formula; space group; case; functional; remark; result; expt.
hexagonal Mn4AlSiC2; No. 187; -; r2SCAN meta-GGA; -; "formation energy relative to the convex hull 78 meV per atom; cohesive energy 4.71 eV per atom; density of states at the Fermi level 0.40 per eV per atom; bare linear specific-heat coefficient γb 7.44 mJ/(mol K²); crystallographic density Dx 5.72 g cm⁻³"; -
Ca3(BO3)2; R-3c; -; r2SCAN, harmonic; -; "ω_upper/ω_lower of the lowest phonon gap (r2SCAN, 1 if none) 1.3; vibrational zero-point energy at the r²SCAN level 89.4 meV per atom; vibrational entropy S_vib at 298 K (r2SCAN) 186 J/(mol K)"; standard entropy 183.68 J/(mol K) (298 K)
tetragonal CaPdPtGa2 intermetallic; No. 119; -; PBEsol+DMFT; -; Sommerfeld coefficient 5.535 mJ/(mol K²); -
RbSrOs2O8; C2/m; -; r2SCAN meta-GGA; -; "formation energy relative to the convex hull 97 meV per atom; cohesive energy 5.01 eV per atom; density of states at the Fermi level 0.32 per eV per atom; bare linear specific-heat coefficient γb 8.9 mJ/(mol K²); crystallographic density Dx 5.05 g cm⁻³; formation energy E_f calculated with spin–orbit coupling (SOC) -1.556 eV per atom"; -
Ni2IrCu2Zn2; C2/m; -; r2SCAN meta-GGA; -; "formation energy relative to the convex hull 67 meV per atom; cohesive energy 3.96 eV per atom; density of states at the Fermi level 0.51 per eV per atom; bare linear specific-heat coefficient γb 8.40 mJ/(mol K²); crystallographic density Dx 11.15 g cm⁻³; formation energy E_f calculated with spin–orbit coupling (SOC) -0.087 eV per atom"; -
rhombohedral silver zinc fluoride (Ag6ZnF12); No. 148; -; r2SCAN meta-GGA; -; "vibrational contribution to the entropy at 50 K 80 J/(mol K); vibrational contribution to the entropy at 100 K 222 J/(mol K); vibrational contribution to the entropy at 200 K 462 J/(mol K); vibrational contribution to the entropy at 298 K 629 J/(mol K); vibrational contribution to the entropy at 600 K 946 J/(mol K); vibrational contribution to the entropy at 1000 K 1184 J/(mol K)"; -
Sc6GaAs2Se3; C2/m; -; r2SCAN meta-GGA; -; "formation energy relative to the convex hull 34 meV per atom; cohesive energy 4.94 eV per atom; density of states at the Fermi level 0.29 per eV per atom; bare linear specific-heat coefficient γb 8.3 mJ/(mol K²); crystallographic density Dx 4.87 g cm⁻³"; -
tetragonal yttrium manganese gold carbide (Y2MnAuC); No. 123; -; r2SCAN meta-GGA; -; "formation energy relative to the convex hull 0.0 meV per atom; cohesive energy 5.12 eV per atom; density of states at the Fermi level 0.37 per eV per atom; bare linear specific-heat coefficient γb 4.40 mJ/(mol K²); crystallographic density Dx 7.68 g cm⁻³; formation energy E_f calculated with spin–orbit coupling (SOC) -0.635 eV per atom"; -
hexagonal lanthanum manganese indium germanide (La3MnIn3Ge2); No. 189; -; r2SCAN meta-GGA; -; "formation energy relative to the convex hull 24 meV per atom; cohesive energy 4.04 eV per atom; density of states at the Fermi level 0.35 per eV per atom; bare linear specific-heat coefficient γb 7.38 mJ/(mol K²); crystallographic density Dx 7.04 g cm⁻³"; -
amorphous Hf0.65Zr0.19Y0.11Ti0.05O1.94; -; -; r2SCAN+rVV10; a learned potential made the glass; "phonon entropy Sph (T = 300 K) 2.39 k_B per atom; zero-point vibrational energy (ZPVE) 67.4 meV per atom"; -
columbite MgNb2O6; -; -; r2SCAN meta-GGA; -; "average atomic volume at 300 K 11.47 A^3/atom; ρ(300 K) 4.93 g cm⁻³; static bulk modulus B0 149 GPa; bulk modulus (0 K) 145 GPa; bulk modulus (300 K) 143 GPa; isobaric heat capacity at 300 K 167.4 J/(mol K)"; volume 11.31 Å³/atom (diffraction), density 4.99 g/cm³ (magnocolumbite)
Cu6Sn5; -; -; r2SCAN meta-GGA; -; "excess volume relative to the pure elements -5.93 %; enthalpy of formation from the elements -40.8 kJ/mol; ΔE vs. competing phases 9.1 kJ/mol; Young's modulus E 119 GPa; bulk modulus B 94 GPa; modulus of rigidity 46 GPa"; -
monoclinic lithium nickel neptunium sulfide (LiNiNpS3); No. 11; -; r2SCAN meta-GGA; -; "formation energy relative to the convex hull 68 meV per atom; cohesive energy 4.62 eV per atom; density of states at the Fermi level 0.37 per eV per atom; bare linear specific-heat coefficient γb 5.16 mJ/(mol K²); crystallographic density Dx 5.14 g cm⁻³; formation energy E_f calculated with spin–orbit coupling (SOC) -1.363 eV per atom"; -
tetragonal ZrMn4Al8 intermetallic; No. 139; -; r2SCAN meta-GGA; -; "formation energy relative to the convex hull 33 meV per atom; cohesive energy 3.99 eV per atom; density of states at the Fermi level 0.48 per eV per atom; bare linear specific-heat coefficient γb 14.8 mJ/(mol K²); crystallographic density Dx 4.51 g cm⁻³"; -
orthorhombic YAg5Al2 intermetallic; No. 71; -; r2SCAN meta-GGA; -; "formation energy relative to the convex hull 105 meV per atom; cohesive energy 3.36 eV per atom; density of states at the Fermi level 0.38 per eV per atom; bare linear specific-heat coefficient γb 7.20 mJ/(mol K²); crystallographic density Dx 7.47 g cm⁻³"; -
monoclinic Ni3Sb2As2 (0 1 0) surface; No. 14; 6.4-Å-thick slab; PBEsol+DMFT; -; Sommerfeld coefficient 21.035 mJ/(mol K²); -
L12 Ti3Al; -; -; PBEsol+DMFT; -; Sommerfeld coefficient 11.548 mJ/(mol K²); -
monoclinic barium actinium neptunium nitride (Ba2AcNpN4); No. 10; -; r2SCAN meta-GGA; -; "formation energy relative to the convex hull 91 meV per atom; cohesive energy 5.00 eV per atom; density of states at the Fermi level 0.21 per eV per atom; bare linear specific-heat coefficient γb 3.92 mJ/(mol K²); crystallographic density Dx 8.45 g cm⁻³; formation energy E_f calculated with spin–orbit coupling (SOC) -1.130 eV per atom"; -
Mg2SiO4; Fd-3m; -; r2SCAN, quasi-harmonic to first order, at constant pressure, with the electrons' part, if any; -; r2SCAN isobaric heat capacity at 300 K 116.2 J/(mol K); heat capacity 114 J/(mol K) (ringwoodite (γ), 298 K, calorimetry)
CoPt2Cu; Pmmm; -; r2SCAN meta-GGA; -; "formation energy relative to the convex hull 0.0 meV per atom; cohesive energy 5.16 eV per atom; density of states at the Fermi level 0.56 per eV per atom; bare linear specific-heat coefficient γb 5.32 mJ/(mol K²); crystallographic density Dx 15.81 g cm⁻³; formation energy E_f calculated with spin–orbit coupling (SOC) -0.151 eV per atom"; -
rhombohedral Co2Cu5 intermetallic; No. 166; -; PBEsol+DMFT; -; Sommerfeld coefficient 35.287 mJ/(mol K²); -
tetragonal strontium selenide (SrSe2); No. 140; -; r2SCAN+rVV10; -; "heat capacity Cv at 50 K 32.7 J/(mol K); heat capacity Cv at 100 K 56.7 J/(mol K); heat capacity Cv at 200 K 69.3 J/(mol K); heat capacity Cv at 298 K 72.3 J/(mol K); heat capacity Cv at 600 K 74.1 J/(mol K); heat capacity Cv at 1000 K 74.7 J/(mol K)"; -
orthorhombic Ir4Co6NiPtAl4; No. 69; -; PBEsol+DMFT; -; Sommerfeld coefficient 97.28 mJ/(mol K²); -
SmRuSi; P4/nmm; -; r2SCAN meta-GGA; -; "heat capacity Cv at 50 K 21.6 J/(mol K); heat capacity Cv at 100 K 43.2 J/(mol K); heat capacity Cv at 200 K 62.1 J/(mol K); heat capacity Cv at 298 K 68.4 J/(mol K); heat capacity Cv at 600 K 73.2 J/(mol K); heat capacity Cv at 1000 K 74.1 J/(mol K)"; -